CuMg2 [Fddd, no. 70]; r²SCAN; formation energy from the elements: -0.10 eV per atom; vs lab value: formation enthalpy -29 kJ/mol (by calorimetry)
V2TiUO10 [C2/c, no. 15]; r²SCAN; formation energy from the elements: -2.90 eV per atom
VMnLa2O6 [R-3, no. 148]; r2SCAN+rVV10; formation energy from the elements: -3.19 eV per atom
In2TaS2 [R-3m]; vdW-DF-cx; formation energy from the elements: -0.71 eV per atom
Nb2O2Cl3F [C2]; r2SCAN+rVV10; formation energy from the elements: -2.36 eV per atom
Hf3TaC4 [Pm-3m]; PET-OMAD-S (machine-learned potential); formation energy from the elements: -0.97 eV per atom
ZnAl2S4 [Fd-3m]; HSE; formation energy from the elements: -1.18 eV per atom
Be16Ni7Mg6 [Fm-3m, no. 225]; r²SCAN; formation energy from the elements: -0.20 eV per atom
BiPdSr [F-43m, no. 216]; r2SCAN+rVV10; formation energy from the elements: -0.69 eV per atom
ordered Sr0.75Ca0.25 [Pm-3m, no. 221]; GGA-PBEsol; formation energy from the elements: 0.01 eV per atom
B2S2O9 [C2, no. 5]; GGA-PBE; formation energy from the elements: -1.58 eV per atom
CrNaK2F6 [P4/mmm, no. 123]; r2SCAN+U; formation energy from the elements: -3.07 eV per atom
TlCoS2 [R-3m]; r²SCAN; formation energy from the elements: -0.40 eV per atom
PdAc2BaO5 [P4/mbm, no. 127]; r²SCAN; formation energy from the elements: -2.83 eV per atom
ordered Cs0.25Rb0.75Cl [P4/mmm, no. 123]; r2SCAN+rVV10; formation energy from the elements: -2.29 eV per atom
OsThTe [F-43m, no. 216]; r²SCAN; formation energy from the elements: -0.47 eV per atom